First-principles data

Compound; Symmetry; System; Theory; Result; experiment
Fe2CuGe2; No. 51; -; r²SCAN+DMFT at 600 K with a fixed double counting, paramagnetic; "PM-state E_gap (DMFT) 0.0 eV; largest single-axis instantaneous local moment from dynamical mean-field theory 1.94 μ_B; DMFT long-time local moment along one axis in the paramagnetic state, maximum over sites 0.90 μ_B"; band gap = 0 eV (a metal, no gap)
Ti2Mn3Sb; P-3m1; double counting: fixed, bands: pbesol, kelvin: 600; PBEsol+DMFT at 600 K with a fixed double counting, paramagnetic; "PM-state E_gap (DMFT) 0.0 eV; m*/m_band (DMFT) 2.85; DMFT-calculated electronic heat capacity coefficient per f.u. 37.9 mJ/(mol K²); DMFT long-time local moment along one axis in the paramagnetic state, maximum over sites 1.91 μ_B; largest single-axis instantaneous local moment from dynamical mean-field theory 2.64 μ_B"; -